First-principles data

Ni2Ba2ClF7 in P2_1/m, no. 11, for T = 300 K by r²SCAN+U → lattice thermal conductivity (kL) 1.7 W m⁻¹ K⁻¹, monoisotopic lattice thermal conductivity 1.7 W m⁻¹ K⁻¹, κph with boundary scattering for 100 nm grains 1.4 W m⁻¹ K⁻¹, lattice thermal diffusivity 0.70 mm²/s, isochoric heat capacity per unit volume 2.38 MJ/(m³ K), heat-capacity-weighted anharmonic linewidth-to-frequency ratio in percent 4.8
silver diphosphide in P2_1/c, no. 14, for T = 300 K by DFT-r2SCAN → κph ∥ a 1.1 W m⁻¹ K⁻¹, lattice thermal conductivity along the b axis 1.1 W m⁻¹ K⁻¹, κL,c 1.6 W m⁻¹ K⁻¹; vs measured: thermal conductivity 1.2 W/(m K) (polycrystal, 295 K, less the electrons' part, lattice part of the measured thermal conductivity)
Al2AuAgTe4 in I-4, no. 82, for T = 300 K by r²SCAN+rVV10 → κph ∥ a 0.49 W m⁻¹ K⁻¹, lattice thermal conductivity along the b axis 0.49 W m⁻¹ K⁻¹, κL,c 0.38 W m⁻¹ K⁻¹
Ca3Si2As4 in C2/c, no. 15, for T = 300 K by DFT-r2SCAN → κph ∥ a 4.6 W m⁻¹ K⁻¹, lattice thermal conductivity along the b axis 3.8 W m⁻¹ K⁻¹, κL,c 4.6 W m⁻¹ K⁻¹
CaZnC2O6 in R-3, no. 148, for T = 600 K by DFT-r2SCAN → lattice thermal conductivity (kL) 2.4 W m⁻¹ K⁻¹, monoisotopic lattice thermal conductivity 2.4 W m⁻¹ K⁻¹, κph with boundary scattering for 100 nm grains 2.1 W m⁻¹ K⁻¹, lattice thermal diffusivity 0.73 mm²/s, isochoric heat capacity per unit volume 3.21 MJ/(m³ K), heat-capacity-weighted anharmonic linewidth-to-frequency ratio in percent 6.0
BaHo2PdO5 in P4/mbm, at 300 K by DFT-r2SCAN → κph ∥ a 2.8 W m⁻¹ K⁻¹, lattice thermal conductivity along the b axis 2.8 W m⁻¹ K⁻¹, κL,c 3.8 W m⁻¹ K⁻¹
NiV2O10P2 in P2_1/c, no. 14, for T = 300 K by r²SCAN+U → lattice thermal conductivity (kL) 5.3 W m⁻¹ K⁻¹, monoisotopic lattice thermal conductivity 5.3 W m⁻¹ K⁻¹, κph with boundary scattering for 100 nm grains 3.7 W m⁻¹ K⁻¹, lattice thermal diffusivity 2.2 mm²/s, isochoric heat capacity per unit volume 2.44 MJ/(m³ K), heat-capacity-weighted anharmonic linewidth-to-frequency ratio in percent 1.7
AlAgSiTe4 in I-4, no. 82, for T = 300 K by r²SCAN+rVV10 → κph ∥ a 2.5 W m⁻¹ K⁻¹, lattice thermal conductivity along the b axis 2.5 W m⁻¹ K⁻¹, κL,c 2.5 W m⁻¹ K⁻¹
GaNiF6 in R-3, no. 148, for T = 300 K by r²SCAN+U → κph ∥ a 9.6 W m⁻¹ K⁻¹, lattice thermal conductivity along the b axis 9.6 W m⁻¹ K⁻¹, κL,c 14 W m⁻¹ K⁻¹
Pt8Ti in I4/mmm, no. 139, for T = 600 K by DFT-r2SCAN (remark: metallic, and in good metals electrons carry most of the heat; by r2SCAN, their part is 60 W/(m K) at 300 K; the lattice part leaves out scattering by electrons, so may be too high) → lattice thermal conductivity (kL) 2.6 W m⁻¹ K⁻¹, monoisotopic lattice thermal conductivity 2.6 W m⁻¹ K⁻¹, κph with boundary scattering for 100 nm grains 2.2 W m⁻¹ K⁻¹, lattice thermal diffusivity 0.96 mm²/s, isochoric heat capacity per unit volume 2.71 MJ/(m³ K), heat-capacity-weighted anharmonic linewidth-to-frequency ratio in percent 2.8
MnY2Se4 in Fd-3m, no. 227, for T = 300 K by r²SCAN+rVV10 → lattice thermal conductivity (kL) 4.6 W m⁻¹ K⁻¹, monoisotopic lattice thermal conductivity 4.6 W m⁻¹ K⁻¹, κph with boundary scattering for 100 nm grains 2.4 W m⁻¹ K⁻¹, lattice thermal diffusivity 3.2 mm²/s, isochoric heat capacity per unit volume 1.45 MJ/(m³ K), heat-capacity-weighted anharmonic linewidth-to-frequency ratio in percent 1.3
clinopyroxene magnesium metagermanate in C2/c, no. 15, for T = 300 K by DFT-r2SCAN → κph ∥ a 11 W m⁻¹ K⁻¹, lattice thermal conductivity along the b axis 9.8 W m⁻¹ K⁻¹, κL,c 17 W m⁻¹ K⁻¹